HSE06 predicts that Tl4Ce3PuSe8 [R-3m] has a theoretical Eg of 1.95 eV.

HSE06 predicts that Cd3Zn3S2Te4 [P3m1] has a theoretical Eg of 0.91 eV.

r²SCAN predicts that LuAuO2 [P63/mmc] has a theoretical Eg of 2.75 eV.

HSE06 predicts that Ag15Ge2P15N32 [I-4] has a theoretical Eg of 3.03 eV.

r2SCANh predicts that Li2PoS3 [C2/c] has a theoretical Eg of 2.53 eV.

r2SCAN+rVV10 predicts that Si2O3(CN2) [R32] has a theoretical Eg of 5.27 eV.

r²SCAN gives Ca2RhGa6 [C2/m] a theoretical Eg of 0.00 eV.

r2SCAN+D3(BJ) gives AgC4N3 [Ima2] (4 GPa) a theoretical Eg of 3.51 eV.

GW (G0W0 from r2SCAN) gives SrLu2O4 [Pnma] a theoretical Eg of 6.07 eV.

r2SCAN+rVV10 predicts that FrKPo2 [P-6m2] has a theoretical Eg of 0.22 eV.

Measurements on PbO2 (P42/mnm) find an optical gap of 1.7 eV (β). r²SCAN predicts that β-PbO2 has a theoretical Eg of 0.00 eV.

r²SCAN predicts that Mn2FeGe5 [P-4n2] has a theoretical Eg of 0.00 eV.

HSE06 gives double perovskite CaMnTi2O6 [P42mc] a theoretical Eg of 2.56 eV.

HSE06+D3 gives Tl2BiP2S7 [C2/c] (remark: D3 may have made this false) a theoretical Eg of 2.79 eV.

HSE06 gives Li2Be4In5Al5Si8N24 [P1] a theoretical Eg of 4.41 eV.

r²SCAN predicts that Sc2Te3 [R-3m] has a theoretical Eg of 0.84 eV.

PBEsol gives YRu6P4 [P-6m2] a theoretical Eg of 0.00 eV.

M06-SX gives Pb4SSe3 [C2/m] a theoretical Eg of 0.91 eV.

HSE06 predicts that LiCuNb2O6 [R3] has a theoretical Eg of 2.40 eV.

HSE06 gives GaPSe2S2 [C2] a theoretical Eg of 2.64 eV.

HSE06+D3 gives Ti3Br2Cl4 [P3m1] a theoretical Eg of 0.89 eV.

Experimentally, BaIBr (Pnma) has an optical gap of 5.3 eV (78 K). HSE06 predicts that BaIBr [Pnma] has a theoretical Eg of 4.44 eV.

r2SCAN+U+rVV10 predicts that CsK3Fe4Si4O16 [P21] has a theoretical Eg of 3.19 eV.

HSE06 predicts that ZrSi2O6 [P-31m] has a theoretical Eg of 5.52 eV.